Computed values

chalcopyrite ZnSiP2
functional: HSEsol
volume: 19 Å³ per atom

Hg2STe in #160
functional: PBEsol
volume: 30 Å³ per atom

wurtzite InN in P63mc, +2.4% biaxial strain in the (0001) plane
functional: PBE
volume: 17 Å³ per atom
observed: unstrained InN (P63mc): volume 15.39 Å³/atom (diffraction)

α-quartz SiO2 in P3121, +1% biaxial strain in the (0001) plane
functional: PBE
volume: 14 Å³ per atom
observed: unstrained SiO2 (P3121): volume 12.58 Å³/atom (diffraction)